{"compound": "intermetallic Mg2Au4AgAl(11-20)", "space_group": "R-3m, #166", "system": "thickness t = 9.1 Å", "method": "HSE06", "calculated band-gap energy [eV]": 0.00}
{"compound": "KAuSe2 (potassium gold selenide)", "space_group": "P4/mbm, #127", "system": "(100) in-plane biaxial strain of -2%", "method": "r²SCAN", "calculated band-gap energy [eV]": 1.05}
{"compound": "Cs2NaInI6 (cesium sodium indium iodide)", "space_group": "Fm-3m, #225", "method": "HSE06", "calculated band-gap energy [eV]": 1.59}
{"compound": "TlS3Cl", "space_group": "P-1, #2", "method": "HSE06", "calculated band-gap energy [eV]": 2.90}
{"compound": "RbMoO3Cl", "space_group": "P2_1/m, #11", "system": "keeping the RbUO3Cl lattice", "method": "HSE12", "calculated band-gap energy [eV]": 2.68}
{"compound": "SrCaO2", "space_group": "Pnma", "method": "DD-RSH-CAM", "calculated band-gap energy [eV]": 6.11}
{"compound": "Mg4TaNbN6 (magnesium tantalum niobium nitride)", "space_group": "C2, #5", "method": "HSE06", "calculated band-gap energy [eV]": 2.51}
{"compound": "NaAuF4", "space_group": "I4/mcm", "method": "PBE0", "calculated band-gap energy [eV]": 5.24}
{"compound": "LiCuSnS3", "space_group": "P21/m", "method": "HSE06", "calculated band-gap energy [eV]": 1.15}
{"compound": "intermetallic Nb3MoRu2", "space_group": "P4/mmm, #123", "system": "ε_[001] = +0.75%, uniaxial", "method": "WC", "calculated band-gap energy [eV]": 0.00}
{"compound": "MgPd2Zn", "space_group": "P4/mmm", "system": "(110) surface, 4.2 Å film", "method": "PBEsol", "calculated band-gap energy [eV]": 0.00}
{"compound": "InPaGe2O8", "space_group": "I-4m2, #119", "method": "HSE06", "calculated band-gap energy [eV]": 4.71}
{"compound": "bismuth(III) sulfate", "space_group": "C2/c, #15", "method": "HSE06", "calculated band-gap energy [eV]": 5.61}
{"compound": "Y3PtAl3Sn2", "space_group": "P-62m", "method": "HSE12s", "calculated band-gap energy [eV]": 0.00}
{"compound": "InAlWO6 (indium aluminum tungsten oxide)", "space_group": "P-31c, #163", "system": "+3% (0001) biaxial strain, out-of-plane dimension fixed", "method": "HSE06", "calculated band-gap energy [eV]": 3.76}
{"compound": "tungsten(VI) oxide", "space_group": "Fd-3m, #227", "observed": "WO3 (P21/c): band gap = 2.8 eV (n-type)", "method": "HSE06", "calculated band-gap energy [eV]": 3.90}
{"compound": "PbZn3Se3Te", "space_group": "R3m, #160", "method": "PBEsol+D3(BJ)", "calculated band-gap energy [eV]": 0.00}
{"compound": "double perovskite barium indium niobate", "method": "HSE06", "calculated band-gap energy [eV]": 5.20}
{"compound": "Zn3Cd2In2S8 (zinc cadmium indium sulfide)", "space_group": "F222, #22", "system": "(001) in-plane biaxial strain of -3.6%", "method": "r²SCAN", "calculated band-gap energy [eV]": 1.71}
{"compound": "Zr2MnIr2CuAl2", "space_group": "Fmm2, #42", "system": "(100) in-plane biaxial strain of +1.5%", "method": "r²SCAN", "calculated band-gap energy [eV]": 0.00}
{"compound": "Co2CrS4", "space_group": "Imma", "method": "HSE06", "calculated band-gap energy [eV]": 1.46}
{"compound": "terbium scandate", "space_group": "Pnma, #62", "system": "with r2SCAN cell and atomic positions", "observed": "TbScO3 (Pnma): band gap = 5.61 eV (film, ellipsometry)", "method": "PBE0", "remark": "4f levels left out", "calculated band-gap energy [eV]": 7.10}
{"compound": "AgMg2F5", "space_group": "Cmcm", "method": "HSE06", "calculated band-gap energy [eV]": 4.28}
{"compound": "MoNb6Pd", "space_group": "I4/mmm", "method": "HSE06", "calculated band-gap energy [eV]": 0.00}